Simulation summary

| formula | symmetry | method | remark | formation enthalpy [eV/atom] | experiment |
|---|---|---|---|---|---|
| hexagonal Au2Pd3Ba | P6/mmm, No. 191 | SCAN | doubtful: it includes the strain energy of another functional's geometry | -0.6 | - |
| orthorhombic SnZnAg2Ba | Imm2, No. 44 | HSE06 | - | -0.3 | - |
| monoclinic Co2Mg2La3 | C2/m, No. 12 | r²SCAN | - | 0.0 | - |
| rhombohedral GaZn3TlO6 | R3m, No. 160 | r²SCAN | - | -1.5 | - |
| monoclinic SnNiLa2O6 | P21/c, No. 14 | r²SCAN | - | -2.7 | - |
| tetragonal InKSe2 | I-42d, No. 122 | r²SCAN | - | -1.1 | - |
| tetragonal Ga5CuLa | P4/mmm, No. 123 | r²SCAN | - | -0.3 | - |
| orthorhombic AlFe2W8 | Cmmm, No. 65 | r²SCAN | - | 0.0 | - |
| tetragonal In8Se | I4/mmm, No. 139 | HSE06+D3 | - | 0.0 | - |
| RbK2Br3 | P-3m1 | r2SCAN+rVV10 | - | -2.0 | - |
| In4N3P | P-43m | r²SCAN | - | 0.0 | - |
| tetragonal Ir4La2AsP3 | P-4m2, No. 115 | r²SCAN | - | -1.0 | - |
| tetragonal AlCoZnO4 | P4122, No. 91 | r2SCAN+U | - | -2.2 | - |
| monoclinic aluminum triiodide | P21/c, No. 14 | r2SCAN, corrected for spin-orbit coupling | - | -0.8 | formation enthalpy -302.9 kJ/mol (polycrystal, 298.15 K, solution calorimetry) |
| cubic Al2Zr3SiN | Fd-3m, No. 227 | r²SCAN | - | -0.9 | - |
| tetragonal BiCu2Ba2SbF2 | P4mm, No. 99 | r²SCAN | - | -1.8 | - |
| orthorhombic Sn5Ag6Ca3Si | Fmm2, No. 42 | GGA-PBEsol | - | -0.3 | - |
| cubic Ga3Au4 | I-43d, No. 220 | r²SCAN | - | -0.1 | - |
| Rb4ZrTiSb4 | I222 | r²SCAN | - | -0.6 | - |
| cubic PtV | Pm-3m, No. 221 | r²SCAN | - | -0.4 | - |
| Sr5InGe2 | I4/mcm | r²SCAN | - | -0.6 | - |
| orthorhombic Au2AgBa2 | Immm, No. 71 | r²SCAN | - | -0.6 | - |
| SrIn3Ga | I4mm | r²SCAN | - | -0.4 | - |
| orthorhombic barium monoaluminate | P212121, No. 19 | r²SCAN | - | -3.3 | BaAl2O4 (P63): formation enthalpy -2324 kJ/mol (298 K, Kubaschewski's thermochemical tables) |
| monoclinic Ga3LaO6 | C2/c, No. 15 | HSE06 | - | -2.4 | - |
| Ti3Co2Si3 | Cmcm | PET-OMat-S (machine-learned potential) | - | -0.8 | - |
| cubic MoMgF6 | Fm-3m, No. 225 | r²SCAN | - | -3.1 | - |
| monoclinic RbSb | P21/c, No. 14 | r2SCAN+rVV10 | - | -0.6 | RbSb (P212121): formation enthalpy -100 kJ/mol (298.15 K, National Bureau of Standards selected value) |
| trigonal scandium oxysulphide | P-3m1, No. 164 | LDA | doubtful: it includes the strain energy of another functional's geometry | -3.5 | Sc2O2S (hexagonal, P63/mmc): formation enthalpy -1828 kJ/mol (298 K) |
| orthorhombic PdTm5Ge2 | Cmcm, No. 63 | r²SCAN | - | -0.9 | - |
| tetragonal UCa3N4 | I4/mmm, No. 139 | HSE06 | - | -1.4 | - |
| trigonal NpLi2N2 | P-3m1, No. 164 | r²SCAN | - | -1.1 | - |